DFT results

DFT-r2SCAN run on SrCa4O5 (C2/m), +0.8% biaxial strain in the (001) plane finished: lowest ω_opt(Γ) (< 0 if imaginary) = 130.0 cm-1, orientationally averaged electronic relative permittivity εr,∞ = 3.523, mean long-wavelength refractive index = 1.877
DFT-r2SCAN run on tetragonal In₃BN₂P₂ (P-4m2), under biaxial strain of +0.75% in the (001) plane finished: lowest ω_opt(Γ) (< 0 if imaginary) = 74.11 cm-1
DFT-PBEsol run on BaSr2In (I4/mmm) finished: lowest ω_opt(Γ) (< 0 if imaginary) = 44.91 cm-1
PET-OMat-S (machine-learned potential) run on rhombohedral In₃Ga₂B₂P₇ (R3m) finished: lowest ω_opt(Γ) (< 0 if imaginary) = 39.16 cm-1
SevenNet-0 (machine-learned potential) run on cubic V₂MnFe (Fm-3m) finished: lowest ω_opt(Γ) (< 0 if imaginary) = 127.6 cm-1
SevenNet-0 (machine-learned potential) run on rhombohedral BaIrF₆ (R-3m) finished: lowest ω_opt(Γ) (< 0 if imaginary) = -53.66 cm-1
DFT-PBEsol run on YMnCo4 (F-43m) finished: lowest ω_opt(Γ) (< 0 if imaginary) = 140.7 cm-1
DFT-r2SCAN run on EuAgSeF (P4/nmm), +3% uniaxial strain along [110] finished: lowest ω_opt(Γ) (< 0 if imaginary) = 39.84 cm-1
DFT-HSE06 run on tetragonal Ca₄AsSbO (I4mm), (100)-plane biaxial strain: +1.6%, cell clamped out of plane finished: lowest ω_opt(Γ) (< 0 if imaginary) = 86.38 cm-1
Stillinger-Weber (force field) run on tetragonal ordered ZnS₀.₆Te₀.₄ (I-4m2) finished: lowest ω_opt(Γ) (< 0 if imaginary) = 49.13 cm-1
DFT-r2SCAN run on tetragonal SrClI (P4/nmm) finished: lowest ω_opt(Γ) (< 0 if imaginary) = 55.37 cm-1, orientationally averaged electronic relative permittivity εr,∞ = 3.645, mean long-wavelength refractive index = 1.909, signed birefringence (nε − nω) = -0.010
DFT-r2SCAN run on CaCd2Zn2Te5 (R3m), +0.75% uniaxial strain along [0001] finished: lowest ω_opt(Γ) (< 0 if imaginary) = 12.47 cm-1
r²SCAN+D3(BJ) run on monoclinic CuAlTe₂ (Pm), at a pressure of 1.5 GPa finished: lowest ω_opt(Γ) (< 0 if imaginary) = 24.47 cm-1
DFT-PBEsol run on A15 Cr₃Si, under biaxial strain of -1% in the (111) plane finished: lowest ω_opt(Γ) (< 0 if imaginary) = 220.5 cm-1
DFT-r2SCAN run on anatase (TiO₂), under biaxial strain of +1% in the (100) plane finished: lowest ω_opt(Γ) (< 0 if imaginary) = 132.9 cm-1, average lattice thermal conductivity at 300 K = 10.46 W m⁻¹ K⁻¹, lattice thermal conductivity perpendicular to the c axis at 300 K = 12.43 W m⁻¹ K⁻¹, phonon thermal conductivity along the c-axis at 300 K = 6.509 W m⁻¹ K⁻¹, orientation-averaged phonon thermal conductivity at 300 K for isotopically pure material = 10.49 W m⁻¹ K⁻¹ [experimental value: TiO2 (I41/amd): thermal conductivity = 13.9 W/(m K) (film, 345 nm, in the basal plane, 295 K, beam-offset time-domain thermoreflectance), thermal conductivity = 4.3 W/(m K) (film, 345 nm, along c, 295 K, time-domain thermoreflectance); TiO2 (anatase, I41/amd): thermal conductivity = 5.7 W/(m K) (300 nm polycrystalline sputtered film, through-thickness, electrical conductivity below 3 S/m, pulsed light heating thermoreflectance)]
SG4 run on tetragonal AlP (P4₂/mnm), under biaxial strain of -1.5% in the (100) plane finished: lowest ω_opt(Γ) (< 0 if imaginary) = 40.18 cm-1, orientationally averaged electronic relative permittivity εr,∞ = 8.259, mean long-wavelength refractive index = 2.874 [experimental value: unstrained AlP (F-43m): electronic permittivity = 7.5 (300 K); unstrained AlP (zincblende, F-43m): refractive index = 3 (298 K)]